Crystal  Space group  System  Theory  Remark  Result  observed
GaRuMnV  No. 99  -  r²SCAN  -  atomic volume 13.6 Å^3/atom  -
ZnCdMg$_2$Te$_4$  No. 121  -  HSE  -  formation energy from the elements -0.82 eV/atom  -
ordered Hf$_{0.5}$Zr$_{0.5}$O$_2$  No. 7  oxygen–zirconium divacancy, modeled as an ordered alloy  HSE  the host may rearrange around v_O–v_Zr(0); v_Zr can rearrange into a lower defect  binding energy of the complex for V$_\text{O}^{••}$ + V$_\text{Zr}$′′ -> (V$_\text{O}$–V$_\text{Zr}$)$^{×}$ (> 0 is attractive) 2.15 eV  -
Ag$_2$Y$_2$TeSe$_3$  No. 8  -  r²SCAN+rVV10 shifted to the HSE06 gap  -  calculated absorption onset energy minus bandgap 0.57 eV; direct-transition absorption onset at α = 10 × 10⁴ cm⁻¹ 2.76 eV; direct-transition absorption coefficient α(589 nm) 1.3 per μm; theoretical maximum power conversion efficiency of a 0.5 μm thick solar cell from direct absorption 15.1 %  -
chalcopyrite-type zinc tin phosphide  -  -  r²SCAN + SOC  -  a-axis electrical conductivity per relaxation time σ/τ of the undoped material at 900 K 0.0036 ×10¹⁸ per Ω m s; ratio of c-axis electrical conductivity to relaxation time at 900 K without doping 0.0033 ×10¹⁸ per Ω m s  -
Rh$_6$NiCr  No. 123  -  r²SCAN  -  real part of the dielectric function at 633 nm -27; Im(ε) at 633 nm 34  -
Cd (0001)–Ta-terminated TaN (0001) (tungsten carbide type) interface  -  -  r²SCAN+rVV10  -  work of interfacial separation per unit area 2.95 J/m²; adhesion work (no more than twice the surface energy of the metal) 0.919 J/m²; contact angle 0 °; interfacial separation 2.49 Å  -
Nb$_2$TaS$_6$  No. 12  -  r²SCAN+rVV10  -  wavelength at the reflectance minimum 390 nm; reflectance at the dip 22 %  -
Mn$_6$NbTi$_5$  No. 71  -  r²SCAN  -  bulk resistivity times mean free path along the axis where the product is largest 10.6 ×10⁻¹⁶ Ω m²; transport spin polarisation -38 %  -
CuSc$_3$O  No. 127  -  MACE-MPA-0 (machine-learned potential)  without LO-TO splitting  top zone-centre optical mode 379 cm-1  -
ZnIn4  I4/mmm  -  r²SCAN  -  Fermi-level DOS projected onto Zn 3d orbitals (per eV per Zn atom) 0.007; Fermi-level DOS projected onto In 5s orbitals (per eV per In atom) 0.12; Fermi-level DOS projected onto In 5p orbitals (per eV per In atom) 0.30  -
NaH$_2$As$_3$O$_9$  No. 2  -  r²SCAN  -  V$_{zz}$ at the Na nucleus -0.84 ×10²¹ V/m²; EFG asymmetry parameter η at the Na site 0.66; Na quadrupolar coupling magnitude 2.10 MHz; highest ν$_{NQR}$(Na) 1.12 MHz  -
Al$_2$PtPd$_3$La$_2$  No. 156  -  r²SCAN  -  real part of the dielectric function at 633 nm -3.1; Im(ε) at 633 nm 9.5  -
Ru$_3$CoY$_2$P$_4$  No. 21  (001) plane strained biaxially by +1%  PET-OMat-S (machine-learned potential)  -  frequency of the lowest Γ-point optical mode (negative values denote imaginary frequencies) 88.36 cm-1  -
rutile tin dioxide  -  oxygen divacancy  HSE  v_O–v_O(+4) may not be converged  (4+/2+) CTL above the VBM 1.15 eV; (4+/2+) CTL below the CBM 1.69 eV  -
EuZnSi  P63/mmc  -  HSE  -  formation energy from the elements -0.49 eV/atom  -
SnGaTi$_6$  No. 200  -  r²SCAN  -  theoretical density 5.65 g/cc  -
Sn$_2$Ga$_2$Ag$_3$  No. 2  -  r²SCAN  -  ⟨V$_{Bader}$⟩(Ag) 20.6 Å^3; ⟨V$_{Bader}$⟩(Ga) 17.7 Å^3; ⟨V$_{Bader}$⟩(Sn) 25.4 Å^3  -
C15 V$_2$Ta  -  under uniaxial strain of -3% in the [110] direction, other dimensions fixed  r²SCAN  -  density of electronic states g(E) within roughly 0.2 eV on either side of the Fermi level 1.381 states/eV per atom; E$_{strain}$ 10.08 meV per atom; uniaxial stress (+ tensile, − compressive) -8.062 GPa  -
Mn$_2$F$_7$  No. 15  -  r²SCAN+U+rVV10  -  formation energy relative to the convex hull 75 meV per atom; theoretical density 3.60 g/cc  -
SiC (silicon carbide)  No. 156  -  revTPSS  -  calculated band gap 1.60 eV  SiC (6H): band gap 3.02 eV (below 5 K)
TaMgSrBaO$_6$  No. 216  -  r²SCAN  -  atomic volume 13.3 Å^3/atom  -
Ni$_2$TlS$_3$  No. 164  -  r²SCAN  -  m$_e$* (∥ ab) 0.47 m0; m$_e$*[001] 0.71 m0  -
LiEuPSe4  Ama2  -  rev-vdW-DF2  -  a 9.736 Å; unit cell dimension b 9.819 Å; lattice constant c 7.296 Å  a = 10.559, b = 10.415, c = 6.492 Å (crystal structure refinement, on the paper's own axes)